Simulation summary

Experimentally, Li2S (Fm-3m) has a cohesive energy of 3.59 eV per atom (heats of formation) and a density of 1.66 g/cm³. Calculations on anticotunnite lithium sulfide with DFT (r2SCAN) yield an E above hull of 60 meV per atom, an E_coh of 3.49 eV/atom and a crystallographic density D_x of 1.77 g/cc.
With r²SCAN+rVV10, we obtain for cubic Ce3GaBr3 (Pm-3m) (remark: One compound that might be among its lowest competing phases, Ce10Ga5Br4 (from the Materials Project, space group I4/mcm, with 38 atoms in its primitive cell), went uncalculated, so the energy above the hull may be too low) an E above hull of 0.0 meV per atom.
With r²SCAN+U, we obtain for Li4Mn3FeO8 (R-3m) an E above hull of 69 meV per atom and a crystallographic density D_x of 4.29 g/cc.
Experiment gives FeAl2O4 (spinel, Fd-3m) a density of 4.26 g/cm³ (calculated from cell). With r²SCAN+U, we obtain for FeAl2O4 (P1) an E above hull of 14 meV per atom and a crystallographic density D_x of 4.26 g/cc.
Calculations on rhombohedral K3Tl3MgBr8 (R-3m) with r²SCAN+rVV10 yield an E above hull of 41 meV per atom, an E_coh of 3.05 eV/atom, a crystallographic density D_x of 4.22 g/cc and a formation energy per atom including spin-orbit coupling of -1.445 eV/atom.
With r²SCAN+rVV10, we obtain for monoclinic C4H16In2N2Sb2Se7 (C2/c) an E above hull of 27 meV per atom, an E_coh of 3.57 eV/atom, a crystallographic density D_x of 3.62 g/cc and a formation energy per atom including spin-orbit coupling of -0.311 eV/atom.
In the lab, Al2Si2O5(OH)4 (Cc) shows a density of 2.6 g/cm³ (nacrite, specific gravity). With r²SCAN+rVV10, we obtain for monoclinic Al2Si2O5(OH)4 (Cc) an E above hull of 9 meV per atom, an E_coh of 5.53 eV/atom and a crystallographic density D_x of 2.65 g/cc.
With r²SCAN+rVV10, we obtain for monoclinic AgHg2Br6 (C2/c) an E above hull of 52 meV per atom, an E_coh of 1.92 eV/atom, a crystallographic density D_x of 6.05 g/cc and a formation energy per atom including spin-orbit coupling of -0.409 eV/atom.
With DFT (r2SCAN), we obtain for monoclinic AgCrHfS4 (P2) an E above hull of 24 meV per atom, an E_coh of 4.68 eV/atom, a crystallographic density D_x of 5.39 g/cc and a formation energy per atom including spin-orbit coupling of -1.172 eV/atom.
Calculations on RbSnBr2Cl (I4/mcm) with r²SCAN+rVV10 yield an E above hull of 57 meV per atom, an E_coh of 3.12 eV/atom, a crystallographic density D_x of 3.73 g/cc and a formation energy per atom including spin-orbit coupling of -1.395 eV/atom.
With r²SCAN+rVV10, we obtain for Sr3SnS4 (Pmmm) an E above hull of 40 meV per atom, an E_coh of 4.66 eV/atom, a crystallographic density D_x of 3.98 g/cc and a formation energy per atom including spin-orbit coupling of -1.957 eV/atom.
With r²SCAN+rVV10, we obtain for rhombohedral AgCrTe2 (R3m) an E above hull of 39 meV per atom, an E_coh of 3.26 eV/atom, a crystallographic density D_x of 6.67 g/cc and a formation energy per atom including spin-orbit coupling of -0.272 eV/atom.
With r²SCAN+U, we obtain for orthorhombic LiMnFeO4 (Imma) an E above hull of 19 meV per atom and a crystallographic density D_x of 4.26 g/cc.
Experiment gives Cs (Im-3m) a cohesive energy of 18.8 kcal/mol, or 0.815 eV per atom (0 K) and a density of 1.87 g/cm³ (293 K). With DFT (r2SCAN), we obtain for orthorhombic cesium (Cmcm) an E above hull of 0.0 meV per atom, an E_coh of 0.68 eV/atom and a crystallographic density D_x of 1.77 g/cc.
With DFT (r2SCAN), we obtain for tetragonal Ca2TiGeO6 (P4/mmm) an E above hull of 67 meV per atom, an E_coh of 5.90 eV/atom and a crystallographic density D_x of 4.52 g/cc.
With r²SCAN+rVV10, we obtain for RbKSiSe3 (C2/m) an E above hull of 9 meV per atom, an E_coh of 3.58 eV/atom and a crystallographic density D_x of 3.42 g/cc.
Calculations on orthorhombic BaAg2CrS4 (I222) with DFT (r2SCAN) yield an E above hull of 73 meV per atom, an E_coh of 3.84 eV/atom and a crystallographic density D_x of 4.72 g/cc.
With DFT (r2SCAN), we obtain for monoclinic K2Zn2Mo3O12 (P2_1/c) an E above hull of 0.0 meV per atom, an E_coh of 5.04 eV/atom and a crystallographic density D_x of 3.75 g/cc.
Calculations on orthorhombic Pb2FePaO8 (Cmmm) with DFT (r2SCAN) yield an E above hull of 81 meV per atom, an E_coh of 5.17 eV/atom, a crystallographic density D_x of 8.46 g/cc and a formation energy per atom including spin-orbit coupling of -1.858 eV/atom.
With DFT (r2SCAN), we obtain for Chevrel-phase MgMo3Se4 (P-1) an E above hull of 0.0 meV per atom, an E_coh of 4.38 eV/atom and a crystallographic density D_x of 6.24 g/cc.
With r²SCAN+rVV10, we obtain for triclinic La3BiN (P-1) an E above hull of 74 meV per atom, an E_coh of 5.15 eV/atom, a crystallographic density D_x of 7.77 g/cc and a formation energy per atom including spin-orbit coupling of -1.132 eV/atom.
Calculations on Li2La2O2TeSe (P4mm) with DFT (r2SCAN) yield an E above hull of 6 meV per atom, an E_coh of 5.28 eV/atom, a crystallographic density D_x of 5.41 g/cc and a formation energy per atom including spin-orbit coupling of -2.594 eV/atom.
Calculations on monoclinic AgZnGaS3 (Cm) with DFT (r2SCAN) yield an E above hull of 22 meV per atom, an E_coh of 3.40 eV/atom and a crystallographic density D_x of 4.50 g/cc.
Calculations on monoclinic RbCuGaF6 (C2) with r²SCAN+U yield an E above hull of 34 meV per atom and a crystallographic density D_x of 3.80 g/cc.